La2AgZn4In3 [P-4m2]
functional: r2SCAN
wavelength (dip in reflectance): 420 nm
reflectance (dip in reflectance): 47 %

YFe4Ge2 [P42/mnm], (100) surface, ending in Ge over Fe
functional: r2SCAN
outer atoms move out from slab middle (Ge): 0.02 Å

a-Se0.35Te0.3As0.27Si0.08
functional: r²SCAN+rVV10
remark: a learned potential made the glass
density: 4.685 g/cm³
Young's modulus: 16.3 GPa
mean coordination: 2.46
mean bond length: 2.502 Å
formation energy: -0.0489 eV/atom

Bi2ScRhO6 [No. 14]
functional: r2SCAN
formation energy: -1.80 eV/atom

GaAsO3 [No. 160]
functional: DD-PBE0
calculated smallest direct gap: 5.898 eV

Zn0.5Mg0.5S0.625Se0.375/Zn0.875Mg0.125Se on GaAs(001)
functional: HSE06 + SOC
electron barrier from the first layer into the second: -0.239 eV
hole barrier from the first layer into the second: -0.672 eV
calculated first layer's gap: 3.33 eV
calculated second layer's gap: 2.42 eV

BaFBr [No. 62]
functional: DD-r²SCANH
calculated smallest direct gap: 7.969 eV
measured: BaFBr (P4/nmm): band gap = 8.3 eV (excitation spectrum threshold)

SrAu2O4 [No. 88], chlorine substituting for oxygen (Cl_O), μi fixed by the host's decomposition phases
functional: r²SCAN with HSE06 band edges
formation energy with Fermi level at valence band top (charge +1): 0.90 eV
formation energy with Fermi level at valence band top (charge 0): 3.26 eV
formation energy with Fermi level at valence band top (charge -1): 5.98 eV